First-principles data

At the r²SCAN level, MgNb4Ru5 in P4/mmm shows a magnetic moment of 0.08 μB/atom. At the r²SCAN level, ScAm3O6 in R-3 shows a magnetic moment of 1.80 μB/atom. At the HSE06 level, Mn2Fe5Al in I4/mmm (remark: doubtful: the cell isn't fully relaxed) shows a magnetic moment of 2.70 μB/atom. According to r²SCAN, CdCl2-type cobalt chloride has a magnetic moment of 1.00 μB/atom. At the r2SCAN+rVV10 level, digadolinium carbide in R-3m shows a magnetic moment of 5.18 μB/atom. Measurements on it find a saturation moment per atom of 5.2 μB (anti-CdCl2-type layered rhombohedral, single crystal, 2 K, vibrating sample magnetometry). At the r²SCAN level, BaCrF6 in R-3m (-0.5% biaxial strain parallel to (0001)) shows a magnetic moment of 0.25 μB/atom. At the GGA-PBEsol level, Mn4Co5 in I4/mmm shows a magnetic moment of 1.88 μB/atom. At the r²SCAN level, SrRh2As2 in P4/nmm shows a magnetic moment of 0.06 μB/atom. According to r²SCAN, Sr2ZnSi2 in C2/m has a magnetic moment of 0.06 μB/atom. According to r²SCAN, Mo2Pd in P21/m has a magnetic moment of 0.00 μB/atom. At the HSEsol level, HgBeTe2 in I-42d shows a magnetic moment of 0.00 μB/atom. At the r²SCAN level, La5CoGe2 in Pbam shows a magnetic moment of 0.01 μB/atom.